| Formula | Space group | Method | Remark | Heat of formation [eV atom⁻¹] | expt. |
|---|---|---|---|---|---|
| Cd2SeBr2 | R-3m | r2SCAN+rVV10 | - | -0.90 | - |
| Ni₃O₄ | Imma, no. 74 | r2SCAN+U+rVV10 | - | -1.00 | - |
| Fe₄CuNaO₈ | R3m, no. 160 | r²SCAN | - | -1.43 | - |
| K4NiO4 | I-4 | HSE06 | - | -1.07 | - |
| TiSiC₂ | R3m, no. 160 | PBEsol | - | -0.09 | - |
| MoO₂Cl₂·H₂O | P2₁/m, no. 11 | r²SCAN | - | -1.41 | MoO2Cl2(H2O) (phase not stated): formation enthalpy = -245.4 kcal/mol (298 K) |
| V₂La₂O₃Se₂ | I4/mmm, no. 139 | r²SCAN | - | -2.63 | - |
| Na2SnO2 | P21/c | r2SCAN+rVV10 | - | -1.48 | - |
| Ca3Mg3PdAl2 | P-62m | LDA | - | -0.32 | - |
| Be₂Li₁₀O₇ | P1̄, no. 2 | PBE | - | -2.01 | - |
| CoGa3 | Cmcm | r²SCAN | - | -0.11 | CoGa3 (P42/mnm): formation enthalpy = -117.6 kJ/mol (powder, 298 K, direct synthesis calorimetry) |
| L21 AlHfNi₂ | - | r²SCAN | - | -0.64 | formation enthalpy = -0.6032 eV/atom (high-temperature direct synthesis calorimetry) |
| CsBaIrH6 | F-43m | r²SCAN | - | -0.58 | - |
| BaGeOS₂ | Ama2, no. 40 | r2SCAN+rVV10 | - | -1.77 | - |
| W₂TaTi | P4/mmm, no. 123 | PBE | doubtful: it includes the strain energy of another functional's geometry | 0.01 | - |
| Mg₂SrSb₂ | P3̄m1, no. 164 | PBEsol | - | -0.76 | - |
| Al₂InP₂Sb | I4̄m2, no. 119 | PBEsol | - | -0.25 | - |
| TiMg₃H₈ | Pm3̄m, no. 221 | r²SCAN | - | -0.27 | - |
| Sn₃SeTe₂ | P3̄m1, no. 164 | PET-MAD-S 1.6 (machine-learned potential) | - | -0.32 | - |
| Cs2LiAlCl6 | Fm-3m | r2SCAN+rVV10 | - | -2.17 | - |
| AlCuY | P6̄2m, no. 189 | PBE | - | -0.47 | - |
| LaPd6Al | I4/mmm | r²SCAN | - | -0.70 | - |
| Al₂AuCo | Fm3̄m, no. 225 | r²SCAN | - | -0.26 | - |
| Bi₂Pt | P3̄m1, no. 164 | r2SCAN+rVV10 | - | -0.21 | - |